[PBEsol, harmonic] MgNi(CO3)2 in R-3, rhombohedral: ratio of upper to lower edge frequency of the lowest phonon band gap (PBEsol, 1 if no gap) = 1.55, E_ZPE from PBEsol phonons = 107.4 meV/atom, vibrational entropy at 298 K (PBEsol) = 136 J/(mol K), isochoric heat capacity at T = 298 K from harmonic lattice dynamics (DFT-PBEsol) = 152 J/(mol K)
[PBEsol, quasi-harmonic to first order, at constant pressure, with the electrons' part, if any] BaOs4Sb12 in Im-3: Cp at 300 K (PBEsol) = 422 J/(mol K)
[a learned potential, harmonic, on a structure that the potential relaxed and DFT didn't] Cs3CuTiS4 in P2/c, monoclinic: upper edge divided by lower edge of the lowest-frequency gap in the phonon spectrum computed with a machine-learning force field (1 without a gap) = 1.14, ZPE (MLIP) = 30.2 meV/atom, harmonic lattice entropy at 298 K from ML force field phonons = 360.0 J/(mol K)
[PET-OMAD-S (machine-learned potential)] CsLuS2 in R-3m, rhombohedral: S at 298.15 K = 163.52 J/(mol K)
[PET-OMAD-S (machine-learned potential)] Al2BP3 in P3m1, trigonal: S at 298.15 K = 113.22 J/(mol K)
[PBEsol, harmonic, at constant volume] BaAu2Si2 in I4/mmm, tetragonal, element: Au: isochoric heat capacity at T = 298 K from harmonic lattice dynamics (DFT-PBEsol) = 118.0 J/(mol K)
[PBEsol] SiGeO4 in I41md, tetragonal: αV/3 (300 K) = 5.065 ×10⁻⁶ K⁻¹, mode-averaged Grüneisen parameter at T = 300 K = 1.257, heat capacity at 300 K under constant pressure = 95.34 J/(mol K), S at 298.15 K = 66.96 J/(mol K)
[PET-OMAD-S (machine-learned potential)] LiBaAs in P63/mmc, hexagonal: S at 298.15 K = 113.28 J/(mol K)
[PET-OMat, quasi-harmonic to first order, at constant pressure (on a structure that the potential relaxed and DFT didn't)] Er2Si2O7 in C2/m: molar heat capacity Cp at 300 K using a machine-learning force field = 194 J/(mol K)
[PBEsol, harmonic] Ba3BiN in R3m, rhombohedral, element: Ba: ratio of upper to lower edge frequency of the lowest phonon band gap (PBEsol, 1 if no gap) = 1.3, E_ZPE from PBEsol phonons = 20.6 meV/atom, vibrational entropy at 298 K (PBEsol) = 245.0 J/(mol K), mean vibration frequency ⟨ω⟩ of barium atoms with the PBEsol functional = 72 cm^-1, average force constant of the Ba atoms from DFT-PBEsol = 55 N/m, PBEsol rms displacement of Ba along one axis at 0 K = 0.048 angstrom
[PET-OMAD-S (machine-learned potential)] calcium selenide (CaSe) in P63/mmc, hexagonal: frequency of the lowest Γ-point optical mode (negative values denote imaginary frequencies) = 82.83 cm^-1, αV/3 (300 K) = 12.95 ×10⁻⁶ K⁻¹, CTE perpendicular to c at 300 K = 12.52 ×10⁻⁶ K⁻¹, linear thermal expansivity along c at 300 K = 13.80 ×10⁻⁶ K⁻¹, mode-averaged Grüneisen parameter at T = 300 K = 1.174, heat capacity at 300 K under constant pressure = 48.20 J/(mol K) [measured: CaSe (B1, Fm-3m): heat capacity 48.1 J/(mol K) (298.15 K)]
[PBEsol, harmonic, at constant volume] LiNdO2 in Pmmn: isochoric heat capacity at T = 298 K from harmonic lattice dynamics (DFT-PBEsol) = 80.0 J/(mol K)
[PBEsol, harmonic, at constant volume] cesium tellurite (Cs2TeO3) in P31m, trigonal: isochoric heat capacity at T = 298 K from harmonic lattice dynamics (DFT-PBEsol) = 130.8 J/(mol K)
[PBEsol] Rb2IBr in P4/mmm, tetragonal: αV/3 (300 K) = 43.54 ×10⁻⁶ K⁻¹, mode-averaged Grüneisen parameter at T = 300 K = 1.727, heat capacity at 300 K under constant pressure = 105.68 J/(mol K), S at 298.15 K = 230.76 J/(mol K)
[a learned potential, harmonic, at constant volume, on a structure that the potential relaxed and DFT didn't] PbGeBr2Cl2 in P1: harmonic heat capacity at 298 K by a learned potential = 145.2 J/(mol K)
[self-consistent phonons (a learned potential corrected by r²SCAN+rVV10, on DFT's structure as the potential relaxed it when warm)] AgI in Fm-3m, temperature: 300: lattice vibrational entropy at T = 300 K (SCPH, ML force field corrected to r2SCAN) = 110.0 J/(mol K), temperature above which the structure is dynamically stable by SCPH with a machine-learning potential corrected to r2SCAN = 0.0 K [measured: AgI (phase not stated): standard entropy 114 J/(mol K) (298 K)]
[PET-OMAD-S (machine-learned potential)] NbVN2 in P-6m2, hexagonal: frequency of the lowest Γ-point optical mode (negative values denote imaginary frequencies) = 243.2 cm^-1, αV/3 (300 K) = 5.301 ×10⁻⁶ K⁻¹, CTE perpendicular to c at 300 K = 4.880 ×10⁻⁶ K⁻¹, linear thermal expansivity along c at 300 K = 6.143 ×10⁻⁶ K⁻¹, mode-averaged Grüneisen parameter at T = 300 K = 1.545, heat capacity at 300 K under constant pressure = 72.40 J/(mol K)
[a learned potential, harmonic, on a structure that the potential relaxed and DFT didn't] LaIrGe in I41md, tetragonal, element: Ge: upper edge divided by lower edge of the lowest-frequency gap in the phonon spectrum computed with a machine-learning force field (1 without a gap) = 1.46, ZPE (MLIP) = 22.9 meV/atom, harmonic lattice entropy at 298 K from ML force field phonons = 126.0 J/(mol K), germanium phonon band centre from a machine-learned interatomic potential = 180 cm^-1, MLIP-predicted per-axis RMS thermal displacement of Ge atoms at 298 K = 0.093 angstrom
[a learned potential, quasi-harmonic to first order, at constant pressure, on a structure that the potential relaxed and DFT didn't] O3-lithium iron(III) oxide (LiFeO2): molar heat capacity Cp at 300 K using a machine-learning force field = 79.6 J/(mol K) [measured: LiFeO2 (phase not stated): heat capacity 19.81 cal/(mol K) (298.15 K)]
[PBEsol] rutile-type zinc fluoride (ZnF2): frequency of the lowest Γ-point optical mode (negative values denote imaginary frequencies) = 57.96 cm^-1, αV/3 (300 K) = 6.894 ×10⁻⁶ K⁻¹, mode-averaged Grüneisen parameter at T = 300 K = 0.738, heat capacity at 300 K under constant pressure = 65.52 J/(mol K), S at 298.15 K = 76.56 J/(mol K) [measured: linear thermal expansion coefficient 9.8 10⁻⁶/K, Grüneisen parameter 1.018 (rutile, 298 K), heat capacity 65.7 J/(mol K) (298 K), standard entropy 73.7 J/(mol K) (298 K)]
[PET-OMat, harmonic, at constant volume, on a structure that the potential relaxed and DFT didn't] Na2Mn3F12 in R-3: harmonic heat capacity at 298 K by a learned potential = 357 J/(mol K)
[r²SCAN+rVV10, harmonic] Pd3S4Cl2 in C2/m: first phonon band gap edge ratio from r2SCAN (upper/lower, 1 when there is no gap) = 1.2, phonon zero-point energy computed with the r2SCAN functional = 40.9 meV/atom, r2SCAN phonon entropy Sph(298 K) = 265.5 J/(mol K), harmonic vibrational heat capacity at 298 K calculated with r2SCAN = 200.7 J/(mol K)
[PBEsol] KHgAs in P63/mmc: frequency of the lowest Γ-point optical mode (negative values denote imaginary frequencies) = 30.33 cm^-1, αV/3 (300 K) = 25.06 ×10⁻⁶ K⁻¹, mode-averaged Grüneisen parameter at T = 300 K = 1.270, heat capacity at 300 K under constant pressure = 75.15 J/(mol K), S at 298.15 K = 143.73 J/(mol K)
[PBEsol, harmonic] NaAlSeS in Ima2, orthorhombic, element: Na: ratio of upper to lower edge frequency of the lowest phonon band gap (PBEsol, 1 if no gap) = 1.1, E_ZPE from PBEsol phonons = 36.5 meV/atom, vibrational entropy at 298 K (PBEsol) = 130.8 J/(mol K), mean vibration frequency ⟨ω⟩ of sodium atoms with the PBEsol functional = 115 cm^-1, average force constant of the Na atoms from DFT-PBEsol = 21 N/m, PBEsol rms displacement of Na along one axis at 0 K = 0.0871 angstrom
[PBEsol, quasi-harmonic to first order, at constant pressure, with the electrons' part, if any] ScB2C2 in Pmc21, orthorhombic: Cp at 300 K (PBEsol) = 69.0 J/(mol K)
[PBEsol] hcp ruthenium (Ru) in P63/mmc, hexagonal, 9 GPa: frequency of the lowest Γ-point optical mode (negative values denote imaginary frequencies) = 203.3 cm^-1, αV/3 (300 K) = 5.064 ×10⁻⁶ K⁻¹, CTE perpendicular to c at 300 K = 4.541 ×10⁻⁶ K⁻¹, linear thermal expansivity along c at 300 K = 6.110 ×10⁻⁶ K⁻¹, mode-averaged Grüneisen parameter at T = 300 K = 2.009, heat capacity at 300 K under constant pressure = 23.51 J/(mol K) [measured: Ru (P63/mmc) at ambient pressure: linear thermal expansion coefficient 6.4 10⁻⁶/K (polycrystal, 298 K, CRC Handbook value); Ru (hcp, P63/mmc) at ambient pressure: linear thermal expansion coefficient 6.7 10⁻⁶/K (in the basal plane, 300 K); Ru (hexagonal, P63/mmc) at ambient pressure: linear thermal expansion coefficient 8.8 10⁻⁶/K (along c, 323 K), heat capacity 24.1 J/(mol K) (298 K)]
[r²SCAN+rVV10, harmonic, at constant volume] water (H2O) in Pca21, orthorhombic: harmonic vibrational heat capacity at 298 K calculated with r2SCAN = 32.7 J/(mol K) [measured: H2O (ice Ih, P63/mmc): heat capacity 38.1 J/(mol K) (273.15 K)]
[a learned potential, harmonic, on a structure that the potential relaxed and DFT didn't] Ta2Ni2H3 in Cm, monoclinic, element: H: upper edge divided by lower edge of the lowest-frequency gap in the phonon spectrum computed with a machine-learning force field (1 without a gap) = 1.08, ZPE (MLIP) = 122.9 meV/atom, harmonic lattice entropy at 298 K from ML force field phonons = 143.5 J/(mol K), hydrogen phonon band centre from a machine-learned interatomic potential = 1333 cm^-1, MLIP-predicted per-axis RMS thermal displacement of H atoms at 298 K = 0.126 angstrom
[LDA] Mg2Si in Fm-3m: αV/3 (300 K) = 13.59 ×10⁻⁶ K⁻¹, mode-averaged Grüneisen parameter at T = 300 K = 1.341, heat capacity at 300 K under constant pressure = 68.31 J/(mol K), S at 298.15 K = 75.45 J/(mol K) [measured: linear thermal expansion coefficient 14.8 10⁻⁶/K (CaF2 type), Grüneisen parameter 1.17 (polycrystal, 295 K, macroscopic value from thermal expansion and calorimetry), heat capacity 70.29 J/(mol K) (290 to 373 K, mean over 17-100 C), standard entropy 81.6 J/(mol K) (298 K)]
[a learned potential, harmonic, at constant volume, on a structure that the potential relaxed and DFT didn't] Sr2PdC3 in P-3m1, trigonal: harmonic heat capacity at 298 K by a learned potential = 100.8 J/(mol K)
[r²SCAN, harmonic, at constant volume] PdAg15H2 in I4/mmm, tetragonal, element: H: harmonic vibrational heat capacity at 298 K calculated with r2SCAN = 416 J/(mol K)
[PET-OMAD-S (machine-learned potential)] B4SbP3 in P-43m: αV/3 (300 K) = 3.490 ×10⁻⁶ K⁻¹, mode-averaged Grüneisen parameter at T = 300 K = 0.709, heat capacity at 300 K under constant pressure = 129.60 J/(mol K), S at 298.15 K = 106.64 J/(mol K)